formula  space group  system  experiment  functional  remark  volume per atom [Å3/atom]
GaZr$_{4}$P  #97  -  -  r²SCAN  -  19.4
CdSb$_{2}$S$_{4}$  #12  -  -  r²SCAN  -  27.9
δ-Al3Ni2  P-3m1  at 4 GPa  -  PBE  -  13.5
Cs3Bi  Pm-3m  -  -  r²SCAN  -  115.7
tungsten thiotetrabromide  #79  -  WSBr4 (P21/c): volume = 29.21 Å³/atom (diffraction)  r2SCAN+D4  -  31.5
zinc(II) selenide  -  -1% uniaxial strain parallel to [001]  unstrained ZnSe (F-43m): volume = 22.55 Å³/atom (diffraction)  WC  -  22.2
InZn$_{2}$Y  #225  -  -  r²SCAN  -  19.9
In2Te3S2  Cmc21  -  -  r2SCAN+rVV10  -  31.1
UGeTe  #11  -  UGeTe (I4/mmm): volume = 24.73 Å³/atom (diffraction)  r²SCAN  -  26.2
Al$_{2}$SrSi$_{2}$  #164  -  -  r²SCAN  -  22.6
Al3GaN4  P-4m2  -  -  PBEsol  -  10.7
Rb4Fe10O17  P1  -  -  r²SCAN  -  14.1
CdTi  #129  +3% equibiaxial strain in (001)  unstrained CdTi (P4/nmm): volume = 18.88 Å³/atom (diffraction)  PET-MAD-S 1.6 (machine-learned potential)  -  19.2
caesium germanium bromide  #40  -  -  r2SCAN+rVV10  -  37.6
hexagonal Li3P  P63/mmc  +2% biaxial strain in the (0001) plane  unstrained Li3P (P63/mmc): volume = 14.63 Å³/atom (167 K, diffraction)  PBEsol  doubtful  14.9
InAlSb$_{2}$  #115  -  -  LDA  -  30.8